Ni₄ScY₂La [Pmm2] | r2SCAN | bulk modulus K: 72 GPa
Al₂Ga₃Ca₂ [C2/m] | r2SCAN | bulk modulus K: 53 GPa
Be2ZnAs2 [P3m1] | PBEsol | bulk modulus K: 65 GPa
C15 ZrCr2 [Fd-3m] | PBEsol | bulk modulus K: 194 GPa [measured: bulk modulus = 162 GPa (C15)]
Zr2TiAuC [P4/mmm] | r2SCAN | bulk modulus K: 165 GPa
cesium chromium trichloride (CsCrCl₃) [C2/c] | r2SCAN+U+rVV10 | bulk modulus K: 19 GPa
AlFe₁₄Si [Cmmm] | PBEsol | bulk modulus K: 190 GPa
FePd3Pt2 [Cmmm] | r2SCAN | bulk modulus K: 214 GPa
ScNi2Ga [Fm-3m] | r2SCAN | bulk modulus K: 147 GPa
SrP₈N₁₄ [Cmcm] | r2SCAN | bulk modulus K: 134 GPa
AlFeMn₂ [P4/mmm] | MACE-MPA-0 (machine-learned potential) (remark: doubtful: it relaxed to a cell whose proportions differ from the given one's by over 8%) | bulk modulus K: 137 GPa
tetragonal KN3 [I4/mcm] | r2SCAN | bulk modulus K: 24 GPa [measured: bulk modulus = 18.6 GPa (powder, X-ray equation of state)]
In₃Pd₂RhLa₃ [P6̄2m] | r2SCAN | bulk modulus K: 83 GPa
ordered PdGe₀.₅Si₀.₅ [P2₁/m] | r2SCAN | bulk modulus K: 147 GPa
Zn₄Ag₂Pd [P2/m] | r2SCAN | bulk modulus K: 104 GPa
Mg2P2Se6 [R-3] | r2SCAN+rVV10 | bulk modulus K: 28 GPa
V₂UO₆ [P1̄] | r2SCAN+U | bulk modulus K: 210 GPa
HfSr₂O₄ [P4₂/ncm] | r2SCAN | bulk modulus K: 129 GPa
AlPt₅Sc₄ [P4/mmm] | r2SCAN | bulk modulus K: 159 GPa
Nb2PtAu [P4/mmm] | r2SCAN | bulk modulus K: 218 GPa
BaRbSb [P4/nmm] | PBEsol | bulk modulus K: 16 GPa
C12H15ClN2O2S [P-1] | r2SCAN+rVV10 | bulk modulus K: 14 GPa
SbSiTe3 [R-3] | r2SCAN | bulk modulus K: 17 GPa
K₂Mn₂VO₈As [R3] | r2SCAN+U | bulk modulus K: 60 GPa
AgYSe₂ [C2/m] | PBEsol | bulk modulus K: 47 GPa
MgRbAsBrCl₅ [P1] | PET-OMat-S (machine-learned potential) | bulk modulus K: 15 GPa
BeZnSnAs2Po [P3m1] | r2SCAN+rVV10 | bulk modulus K: 58 GPa
RhCr₂B₂ [Immm] | r2SCAN | bulk modulus K: 188 GPa
Ti5In4Al [P4/mmm] | r2SCAN | bulk modulus K: 101 GPa
Fe₁₅O₁₆ [P1] | r2SCAN+U | bulk modulus K: 152 GPa
Fe₄BiSbO₉ [Pmc2₁] | r2SCAN+U | bulk modulus K: 90 GPa
Al₂Fe₆C [P4/mmm] | r2SCAN | bulk modulus K: 159 GPa